Computed values

crystal & symmetry & case & experimental value & functional & lowest optical phonon at the zone centre (negative if imaginary) [cm⁻¹] & mean lattice thermal conductivity at 300 K [W/(m K)] & mean lattice thermal conductivity at 300 K with a single isotope of each element [W/(m K)] \\
\hline
marcasite-type RuAs2 & Pnnm & at 4 GPa & RuAs2 (Pnnm) at ambient pressure: thermal conductivity = 16 W/(m K) (polycrystal, 295 K, laser flash) & DFT-PBEsol & 130.6 & 40.98 & 43.64 \\